DFT-r2SCAN run on SrAlRuO6 in P312 finished: CV at 50 K = 29.7 J/(mol K), CV at 100 K = 68.4 J/(mol K), CV at 200 K = 128.7 J/(mol K), CV at 298 K = 165.6 J/(mol K), CV at 600 K = 206.1 J/(mol K), CV at 1000 K = 217.8 J/(mol K)
DFT-r2SCAN run on Y2CrZnAs2O2 in P-4m2 finished: energy above the convex hull = 43 meV atom⁻¹, atomization energy per atom = 5.09 eV atom⁻¹, electronic density of states at the Fermi level N(EF) = 0.17 per eV per atom, bare linear specific-heat coefficient γb = 3.28 mJ/(mol K²), theoretical density = 5.75 g/cc
DFT-r2SCAN run on Al₂Mn₃Si₃ in No. 2 finished: vib. entropy (50 K) = 6.4 J/(mol K), vib. entropy (100 K) = 36.8 J/(mol K), vib. entropy (200 K) = 113.6 J/(mol K), vib. entropy (298 K) = 176.8 J/(mol K), vib. entropy (600 K) = 305.6 J/(mol K), vib. entropy (1000 K) = 404.8 J/(mol K)
DFT-r2SCAN run on HoD3-type H₃Tb finished: energy above the convex hull = 0.0 meV atom⁻¹, electronic density of states at the Fermi level N(EF) = 0.004 per eV per atom, bare linear specific-heat coefficient γb = 0.036 mJ/(mol K²), theoretical density = 6.94 g/cc; vs expt.: H3Tb (hexagonal, P-3c1): density 6.81 g/cm³
DFT-r2SCAN run on Bi₄CaPd₆ in No. 187 finished: energy above the convex hull = 84 meV atom⁻¹, atomization energy per atom = 3.59 eV atom⁻¹, electronic density of states at the Fermi level N(EF) = 0.43 per eV per atom, bare linear specific-heat coefficient γb = 11.2 mJ/(mol K²), theoretical density = 10.71 g/cc, formation energy with SOC = -0.285 eV atom⁻¹
DFT-r2SCAN run on BGa₂Rh₂Sr in No. 123 finished: energy above the convex hull = 99 meV atom⁻¹, atomization energy per atom = 4.71 eV atom⁻¹, electronic density of states at the Fermi level N(EF) = 0.51 per eV per atom, bare linear specific-heat coefficient γb = 7.26 mJ/(mol K²), theoretical density = 7.30 g/cc
DFT-r2SCAN run on AgAl with Pd on 2 of 10 Ag sites and Pb on 1 of 10 Al sites (remark: it fails the test of stability) finished: relative volume change upon formation from the pure elements = -0.543 %, formation energy relative to the pure elements = -0.0621 eV/atom, signed distance to the convex hull of competing phases (negative if stable) = 0.16 eV/atom
PBEsol+DMFT run on InPd₂Zr in No. 123 finished: Sommerfeld coefficient γ = 5.808 mJ/(mol K²)
DFT-r2SCAN run on RuScZn₂ in No. 139 finished: energy above the convex hull = 0.0 meV atom⁻¹, atomization energy per atom = 3.75 eV atom⁻¹, electronic density of states at the Fermi level N(EF) = 0.34 per eV per atom, bare linear specific-heat coefficient γb = 3.20 mJ/(mol K²), theoretical density = 7.68 g/cc
DFT-r2SCAN run on LaMg₂N₄V in No. 31 finished: vib. entropy (50 K) = 10.4 J/(mol K), vib. entropy (100 K) = 34.4 J/(mol K), vib. entropy (200 K) = 92.0 J/(mol K), vib. entropy (298 K) = 144.0 J/(mol K), vib. entropy (600 K) = 260.8 J/(mol K), vib. entropy (1000 K) = 357.6 J/(mol K)
DFT-r2SCAN run on C₄Hf₈N in No. 166 finished: energy above the convex hull = 50 meV atom⁻¹, atomization energy per atom = 7.61 eV atom⁻¹, electronic density of states at the Fermi level N(EF) = 0.41 per eV per atom, bare linear specific-heat coefficient γb = 12.6 mJ/(mol K²), theoretical density = 12.72 g/cc, formation energy with SOC = -0.981 eV atom⁻¹
PBEsol+DMFT run on Ge₄Mn in No. 69 finished: Sommerfeld coefficient γ = 21.645 mJ/(mol K²)
DFT-r2SCAN run on Ga₁₂NiPr₂ in No. 125 finished: energy above the convex hull = 0.0 meV atom⁻¹, electronic density of states at the Fermi level N(EF) = 0.23 per eV per atom, bare linear specific-heat coefficient γb = 8.2 mJ/(mol K²), theoretical density = 7.00 g/cc
DFT-r2SCAN run on Ge₂Zn₂Zr in No. 63 finished: energy above the convex hull = 28 meV atom⁻¹, atomization energy per atom = 3.63 eV atom⁻¹, electronic density of states at the Fermi level N(EF) = 0.28 per eV per atom, bare linear specific-heat coefficient γb = 3.35 mJ/(mol K²), theoretical density = 7.36 g/cc
PBEsol+DMFT run on Hf₄Mo in No. 166, on the lattice of Ta4Mo finished: Sommerfeld coefficient γ = 11.205 mJ/(mol K²)
DFT-r2SCAN run on Ti2V2Ga3 in Cmmm finished: energy above the convex hull = 96 meV atom⁻¹, atomization energy per atom = 4.22 eV atom⁻¹, electronic density of states at the Fermi level N(EF) = 0.69 per eV per atom, bare linear specific-heat coefficient γb = 11.48 mJ/(mol K²), theoretical density = 6.58 g/cc
DFT-r2SCAN run on PtRuSb₂Zr₂ in No. 122 finished: vib. entropy (50 K) = 16.8 J/(mol K), vib. entropy (100 K) = 64.8 J/(mol K), vib. entropy (200 K) = 146.4 J/(mol K), vib. entropy (298 K) = 201.6 J/(mol K), vib. entropy (600 K) = 303.0 J/(mol K), vib. entropy (1000 K) = 378.6 J/(mol K)
PBEsol+DMFT run on TaNiGa in P-6m2, (11-20) surface, 6.2 Å film finished: Sommerfeld coefficient γ = 8.124 mJ/(mol K²)
DFT-r2SCAN run on CrNi4 in I4/m finished: energy above the convex hull = 45 meV atom⁻¹, atomization energy per atom = 4.37 eV atom⁻¹, electronic density of states at the Fermi level N(EF) = 1.38 per eV per atom, bare linear specific-heat coefficient γb = 16.30 mJ/(mol K²), theoretical density = 8.81 g/cc
DFT-r2SCAN run on In₅La₄Sr in No. 123 finished: energy above the convex hull = 26 meV atom⁻¹, atomization energy per atom = 3.57 eV atom⁻¹, electronic density of states at the Fermi level N(EF) = 0.49 per eV per atom, bare linear specific-heat coefficient γb = 11.5 mJ/(mol K²), theoretical density = 6.42 g/cc
DFT-r2SCAN run on Ge₃Ti₄V in No. 140 finished: energy above the convex hull = 20 meV atom⁻¹, atomization energy per atom = 5.08 eV atom⁻¹, electronic density of states at the Fermi level N(EF) = 0.54 per eV per atom, bare linear specific-heat coefficient γb = 10.24 mJ/(mol K²), theoretical density = 6.20 g/cc
DFT-r2SCAN run on Al₃Ba₂Mg₆ in No. 189 finished: energy above the convex hull = 99 meV atom⁻¹, atomization energy per atom = 2.34 eV atom⁻¹, electronic density of states at the Fermi level N(EF) = 0.67 per eV per atom, bare linear specific-heat coefficient γb = 17.4 mJ/(mol K²), theoretical density = 2.61 g/cc
a learned potential, harmonic, at constant volume, without any electrons' part, on a structure that the potential relaxed and DFT didn't run on ordered GaSb₀.₈₇₅As₀.₁₂₅ in No. 216 finished: harmonic heat capacity at 298 K by a learned potential = 47.2 J/(mol K)
PBEsol+DMFT run on Pt2Mo-type Ni₂V, -0.8% biaxial strain in the (010) plane finished: Sommerfeld coefficient γ = 8.310 mJ/(mol K²)
DFT-r2SCAN run on Rh₂Ti₃W in No. 123 finished: energy above the convex hull = 27 meV atom⁻¹, atomization energy per atom = 6.08 eV atom⁻¹, electronic density of states at the Fermi level N(EF) = 0.59 per eV per atom, bare linear specific-heat coefficient γb = 8.28 mJ/(mol K²), theoretical density = 9.77 g/cc, formation energy with SOC = -0.589 eV atom⁻¹
PBEsol+DMFT run on LaRu2Sb2 in I4/mmm, (101) surface, 4.1 Å film finished: Sommerfeld coefficient γ = 19.070 mJ/(mol K²)
r²SCAN+rVV10 run on Ba₅S₆Sr in No. 12 finished: vib. entropy (50 K) = 60 J/(mol K), vib. entropy (100 K) = 174 J/(mol K), vib. entropy (200 K) = 347 J/(mol K), vib. entropy (298 K) = 458 J/(mol K), vib. entropy (600 K) = 664 J/(mol K), vib. entropy (1000 K) = 815 J/(mol K)
PBEsol+DMFT run on HfMoNb₂ in No. 123, +4.5% shear strain between [001] and [100] finished: Sommerfeld coefficient γ = 12.808 mJ/(mol K²)
PBEsol+DMFT run on Ti2Al in I4/mcm finished: Sommerfeld coefficient γ = 10.086 mJ/(mol K²)
DFT-r2SCAN run on CuInSe₃Zr in No. 63 finished: vib. entropy (50 K) = 49.2 J/(mol K), vib. entropy (100 K) = 112.8 J/(mol K), vib. entropy (200 K) = 201.6 J/(mol K), vib. entropy (298 K) = 258.0 J/(mol K), vib. entropy (600 K) = 361.2 J/(mol K), vib. entropy (1000 K) = 436.8 J/(mol K)
PBEsol+DMFT run on 3R-NbSe₂ in No. 160 finished: Sommerfeld coefficient γ = 7.929 mJ/(mol K²); vs expt.: NbSe2 (P63/mmc): Sommerfeld coefficient 19.08 mJ/(mol K²) (from 0.6 to 10 K, by relaxation calorimetry, on a single crystal)
DFT-r2SCAN run on Ba5Ga2 in Ibam finished: energy above the convex hull = 22 meV atom⁻¹, atomization energy per atom = 2.53 eV atom⁻¹, electronic density of states at the Fermi level N(EF) = 0.30 per eV per atom, bare linear specific-heat coefficient γb = 4.97 mJ/(mol K²), theoretical density = 4.67 g/cc